Computed values

| Formula | Symmetry | System | Theory | Remark | ω_max(Γ) [cm⁻¹] | expt. |
|---|---|---|---|---|---|---|
| TiV2Cr | #123 | - | MACE-MPA-0 (machine-learned potential) | without LO-TO splitting | 224 | - |
| La2Cl3I3 | #174 | - | r²SCAN | without LO-TO splitting | 225 | - |
| Si2S3O | #5 | (010) in-plane biaxial strain of +3%, no out-of-plane cell relaxation | r²SCAN | without LO-TO splitting | 948 | - |
| SrMg2N2 | #164 | - | r²SCAN | without LO-TO splitting | 511 | - |
| Co3Ga2Ge | Cmmm | +2.4% shear strain between [100] and [001] | r²SCAN | without LO-TO splitting | 269 | - |
| In3SbP3As | #38 | same cell size and shape as In3GaP3As | MACE-MPA-0 (machine-learned potential) | without LO-TO splitting | 336 | - |
| BaWO4 | #11 | - | GGA-PBEsol | without LO-TO splitting | 880 | BaWO4 (scheelite, I41/a): highest zone-centre phonon = 926 cm⁻¹ (single crystal, 300 K, Raman scattering) |
| MgYCuZn | #216 | - | r²SCAN | without LO-TO splitting | 232 | - |